formula	space group	case	theory	remark	result	experimental value
NbPd5Ag2	#139	-	DFT (r2SCAN)	-	E_hull 1 meV/atom; cohesive energy (E_coh) 4.36 eV per atom; N(EF) 0.33 per eV per atom; γ_bare 6.24 mJ/(mol K²); ρ_calc 11.13 g/cm³	-
Hf3CP2	#164	-	DFT (r2SCAN)	-	E_hull 100 meV/atom; cohesive energy (E_coh) 6.80 eV per atom; N(EF) 0.30 per eV per atom; γ_bare 4.20 mJ/(mol K²); ρ_calc 10.55 g/cm³; SOC-corrected formation energy -1.216 eV per atom	-
Mg4AgGa5	P4/mmm	-	DFT (r2SCAN)	-	E_hull 77 meV/atom; cohesive energy (E_coh) 2.48 eV per atom; N(EF) 0.31 per eV per atom; γ_bare 7.4 mJ/(mol K²); ρ_calc 5.11 g/cm³	-
Mg6AgGa	I4/mmm	-	DFT (r2SCAN)	-	E_hull 61 meV/atom; cohesive energy (E_coh) 2.07 eV per atom; N(EF) 0.33 per eV per atom; γ_bare 6.32 mJ/(mol K²); ρ_calc 3.27 g/cm³	-
Be2GeO4	P21/c	-	r2SCAN, quasi-harmonic to first order, at constant pressure, with the electrons' part, if any	-	Cp(300 K) from r2SCAN 105.7 J/(mol K)	-
La6Zn2Ga	Fmmm	-	DFT (r2SCAN)	-	E_hull 20 meV/atom; cohesive energy (E_coh) 3.57 eV per atom; N(EF) 0.71 per eV per atom; γ_bare 15.03 mJ/(mol K²); ρ_calc 6.26 g/cm³	-
Ni2PdCu6	#187	-	DFT (r2SCAN)	-	E_hull 120 meV/atom; cohesive energy (E_coh) 4.01 eV per atom; N(EF) 0.47 per eV per atom; γ_bare 9.99 mJ/(mol K²); ρ_calc 9.43 g/cm³	-
Rb3AgSn2Cl9	#164	-	r2SCAN+rVV10	-	E_hull 82 meV/atom; cohesive energy (E_coh) 3.21 eV per atom; N(EF) 0.23 per eV per atom; γ_bare 8.2 mJ/(mol K²); ρ_calc 3.41 g/cm³; SOC-corrected formation energy -1.577 eV per atom	-
Ir4Co	-	(0001) slab, about 11 Å thick ({111} on the underlying cubic axes), with Rh for the outermost Ir	PBEsol+DMFT	-	Sommerfeld coefficient 37.610 mJ/(mol K²)	-
Ti2ZnGa	#123	+2.4% biaxial strain in the (001) plane	PBEsol+DMFT	-	Sommerfeld coefficient 12.340 mJ/(mol K²)	-
Zr5SiSb3	#193	-	DFT (r2SCAN)	-	E_hull 0.0 meV/atom; cohesive energy (E_coh) 5.42 eV per atom; N(EF) 0.42 per eV per atom; γ_bare 8.91 mJ/(mol K²); ρ_calc 7.47 g/cm³; SOC-corrected formation energy -0.895 eV per atom	-
MgScHfFe	#99	(110) facet, 10.8 Å film	PBEsol+DMFT	-	Sommerfeld coefficient 7.856 mJ/(mol K²)	-
SrRu2As2	#139	-	DFT (PBEsol)	-	minimum optical phonon frequency ω_min at the Γ point (imaginary modes negative) 103.8 cm^-1; mean linear thermal expansivity at 300 K 15.00 10⁻⁶/K; thermodynamic Grüneisen parameter γth at 300 K 1.387; Cp (300 K) 120.20 J/(mol K); S_298.15 168.45 J/(mol K)	heat capacity 120 J/(mol K) (polycrystal, 295 K, PPMS calorimetry)
LaScCu3	Cmcm	-	DFT (r2SCAN)	-	E_hull 49 meV/atom; cohesive energy (E_coh) 4.10 eV per atom; N(EF) 0.82 per eV per atom; γ_bare 9.60 mJ/(mol K²); ρ_calc 6.42 g/cm³	-
CsBiNb2O7	#26	-	DFT (r2SCAN)	-	lattice vibrational entropy at 50 K 35 J/(mol K); lattice vibrational entropy at 100 K 92 J/(mol K); lattice vibrational entropy at 200 K 196 J/(mol K); lattice vibrational entropy at 298 K 276 J/(mol K); lattice vibrational entropy at 600 K 444 J/(mol K); lattice vibrational entropy at 1000 K 579 J/(mol K)	-
CuFe2Se4	#12	-	PBEsol+DMFT	-	Sommerfeld coefficient 114.94 mJ/(mol K²)	-
melt-quenched amorphous Ge32As29Se39	-	-	r2SCAN+rVV10	a learned potential made the glass	vibrational contribution to the entropy at 300 K 4.63 k_B per atom; phonon zero-point energy 28.4 meV/atom	-
Mo2O5	#59	-	r2SCAN+U+rVV10	-	CV at 50 K 16.8 J/(mol K); CV at 100 K 51.8 J/(mol K); CV at 200 K 100.8 J/(mol K); CV at 298 K 127.4 J/(mol K); CV at 600 K 158.2 J/(mol K); CV at 1000 K 168.0 J/(mol K)	-
Ti2PtAl3	#65	-	PBEsol+DMFT	-	Sommerfeld coefficient 13.044 mJ/(mol K²)	-
KZr2F8	C2/m	-	DFT (r2SCAN)	-	E_hull 25 meV/atom; cohesive energy (E_coh) 5.55 eV per atom; N(EF) 0.26 per eV per atom; γ_bare 6.7 mJ/(mol K²); ρ_calc 4.48 g/cm³	-
Sr2BiF8	Immm	-	DFT (r2SCAN)	-	E_hull 78 meV/atom; cohesive energy (E_coh) 4.45 eV per atom; N(EF) 0.26 per eV per atom; γ_bare 6.8 mJ/(mol K²); ρ_calc 5.81 g/cm³; SOC-corrected formation energy -3.227 eV per atom	-
VMo3	#225	at 5 GPa	PBEsol+DMFT	-	Sommerfeld coefficient 5.948 mJ/(mol K²)	-
K2ScRuO6	#38	-	PBEsol+DMFT	-	Sommerfeld coefficient 42.48 mJ/(mol K²)	-
Ba(OH)Br	#62	-	DFT (r2SCAN)	-	lattice vibrational entropy at 50 K 24.8 J/(mol K); lattice vibrational entropy at 100 K 55.6 J/(mol K); lattice vibrational entropy at 200 K 100.0 J/(mol K); lattice vibrational entropy at 298 K 131.2 J/(mol K); lattice vibrational entropy at 600 K 191.2 J/(mol K); lattice vibrational entropy at 1000 K 237.2 J/(mol K)	-